DFT results

Q: What does isotropic Eliashberg theory in PBEsol give for LiAuGe (space group No. 216)?
A: The superconducting transition temperature from isotropic Eliashberg theory is 2.1 K.

Q: What does PBE give for Li2RhPd (space group No. 225)?
A: The average volume per atom is 12.9 A^3/atom.

Q: What does r2SCAN, harmonic give for WNiB2 (space group No. 11)?
A: The ⟨F⟩_Ni (r²SCAN) is 96 N/m.

Task: estimate the r2SCAN with spin-orbit coupling result for Na4BiH (space group No. 174).
Answer: E_inv (r2SCAN, negative for inverted bands) 0.83 eV

Task: estimate the r2SCAN result for Ba3AgS3Cl (space group No. 160).
Answer: average volume per atom 31.4 A^3/atom

Q: What does PET-OMAD, quasi-harmonic to first order (on a structure that the potential relaxed and DFT didn't) give for PbCd4HfO8 (space group No. 10)?
A: The direction-averaged linear CTE at room temperature (MLIP) is 12.6 ppm/°C, the mean linear thermal expansion coefficient from 300 to 1000 K predicted by a machine-learning potential is 13.8 ppm/°C and the mean Grüneisen constant at room temperature using a machine-learned force field is 1.83.

Task: estimate the DD-RSH-CAM with spin-orbit coupling result for NaInTe2 (space group No. 122).
Answer: calculated lowest direct band-to-band transition energy minus band gap in DD-RSH-CAM 0.00 eV

Q: What does PBE give for ZrAl2 (space group No. 191)?
A: The average volume per atom is 18.1 A^3/atom.

Task: estimate the a constant relaxation time in r2SCAN with spin-orbit coupling result for BaSn2As2 (space group R-3m) (temperature: 600).
Answer: undoped Seebeck coefficient at 600 K -27 μV K⁻¹

Q: What does an optimally tuned hybrid give for vacancy-ordered double perovskite K2TiCl6?
A: The calculated E_gap is 5.06 eV.

Q: What does LDA give for Al2PSb (space group No. 160)?
A: The average volume per atom is 23.9 A^3/atom.

Q: What does r2SCAN+rVV10 give for Li3CuCl4 (space group No. 221)?
A: The D_calc is 2.88 g/cc, the signed distance to the hull of all other phases (positive above) is 46 meV atom⁻¹ and the cohesive energy of the solid is 3.49 eV/atom.

Q: What does r2SCAN+rVV10 give for NaBeAs (space group P63/mmc)?
A: The ΔH_f is -0.53 eV/atom.

Q: What does LDA give for beta-Sn (at 1 GPa)?
A: The average volume per atom is 26.1 A^3/atom.
Measurements on Sn (I41/amd) at ambient pressure find a volume of 27.05 Å³/atom (diffraction).

Q: What does r2SCAN give for UO3 (space group No. 182)?
A: The D_calc is 8.08 g/cc and the cohesive energy of the solid is 6.66 eV/atom.
When UO3 (γ, monoclinic) is measured, the density is 8.01 g/cm³.

Q: What does r2SCAN give for wurtzite BAs (space group P63mc)?
A: The average volume per atom is 13.7 A^3/atom.
When BAs (F-43m) is measured, the volume is 13.63 Å³/atom (diffraction).